CoCaSi₃ (Cmmm, orthorhombic) by DFT-r2SCAN => computed VBM–CBM gap 0.00 eV
Ba₄Na₂O₃ (C222, orthorhombic) by DFT-HSE06 => computed VBM–CBM gap 0.00 eV
hexagonal lanthanum oxysulfide (P3̄m1, trigonal), at 8 GPa by mBJ => computed VBM–CBM gap 4.06 eV
NbTiSr₂O₆ (P4/mmm, tetragonal) by LDA+U => computed VBM–CBM gap 0.00 eV
PdGa2S4 (P42/mnm) by DFT-HSE06 => computed VBM–CBM gap 2.64 eV
Al₂Rb₂Sb₂O₇ (P3̄m1, trigonal) by DFT-HSE06 => computed VBM–CBM gap 4.70 eV
SnTiMg₂O₆ (R3, rhombohedral) by DFT-PBE => computed VBM–CBM gap 3.09 eV
NiSrP₂ (Cmcm, orthorhombic) by DFT-HSE06 => computed VBM–CBM gap 0.00 eV
orthorhombic perovskite neodymium scandate by DFT-r2SCAN (remark: 4f levels left out) => computed VBM–CBM gap 4.92 eV [experiment: NdScO3 (Pnma): optical gap = 5.52 eV (extrapolated as a direct edge, at an unstated temperature, by spectroscopic ellipsometry, on a film)]
cadmium metaniobate (CdNb₂O₆) (P3̄, trigonal) by DFT-HSE06 => computed VBM–CBM gap 4.91 eV
L12 scandium trialuminide (Pm3̄m, cubic), +2.4% biaxial strain in the (111) plane, other dimensions held by WC => computed VBM–CBM gap 0.00 eV
ZnMgBaAs₂ (Cmme, orthorhombic) by DFT-HSE06 => computed VBM–CBM gap 0.93 eV
Cu2O (Pn-3m) by r2SCAN+rVV10 => computed VBM–CBM gap 0.81 eV [experiment: band gap = 2.17 eV]
antifluorite sodium polonide by DD-r2SCANH with spin-orbit coupling => computed VBM–CBM gap 2.04 eV
Y5Mo2O12 (C2/m) by DFT-PBE => computed VBM–CBM gap 0.18 eV
Ba2PI (R-3m) by r2SCAN+rVV10 => computed VBM–CBM gap 1.45 eV
BAs (F-43m), on the lattice of BP by GFN1-xTB (tight binding) => computed VBM–CBM gap 1.04 eV [experiment: unstrained BAs (cubic (zinc blende), F-43m): band gap = 1.82 eV (single crystal, 300 K, UV-visible absorption)]
AgNa₂Br₃ (P4/nmm, tetragonal) by optB86b-vdW => computed VBM–CBM gap 1.59 eV
Na2Ta2O5F2 (Cm) by DFT-HSE06 => computed VBM–CBM gap 5.02 eV
Al₂RuNi (Fm3̄m, cubic) by DFT-PBEsol => computed VBM–CBM gap 0.00 eV
Ca15MnS16 (Im-3m) by DFT-HSE06 => computed VBM–CBM gap 3.26 eV
rock-salt magnesium sulfide, +1.5% uniaxial strain along [110] by HSE06@PBE => computed VBM–CBM gap 3.74 eV
copper(II) chloride (CuCl₂) (C2/c, monoclinic) by r2SCAN+D4 => computed VBM–CBM gap 0.74 eV
Ag2CO3 (P21/m) by DFT-r2SCAN => computed VBM–CBM gap 0.82 eV [experiment: band gap = 2.36 eV (monoclinic, powder, UV-vis diffuse reflectance)]
lead hexachloroplatinate (PbPtCl₆) (R3̄m, rhombohedral) by DD-r2SCANH with spin-orbit coupling => computed VBM–CBM gap 3.10 eV
AlB2P2As (I-4m2), +1% uniaxial strain along [001] by GW (G0W0@PBE) => computed VBM–CBM gap 1.13 eV
fcc calcium (Fm3̄m, cubic), at 1 GPa by DFT-PBE => computed VBM–CBM gap 0.00 eV [experiment: Ca (fcc, Fm-3m) at ambient pressure: band gap = 0 eV (a metal, no gap)]
magnesium pyrovanadate (Mg₂V₂O₇) (P1̄, triclinic) by an optimally tuned hybrid => computed VBM–CBM gap 5.06 eV
Y2HgZn3 (P6/mmm) by DFT-PBE => computed VBM–CBM gap 0.00 eV
silver tantalate (AgTaO₃) (R3̄c, rhombohedral) by DFT-HSE06 => computed VBM–CBM gap 3.51 eV
zinc-blende copper(I) bromide, at 2 GPa by GW (G0W0@PBE) => computed VBM–CBM gap 1.38 eV [experiment: CuBr (zinc blende, F-43m) at ambient pressure: band gap = 2.91 eV (300 K)]
L12 TiAl3 (Pm-3m) by DFT (LDA) => computed VBM–CBM gap 0.00 eV [experiment: TiAl3 (phase not stated): band gap = 0 eV (metallic, no gap)]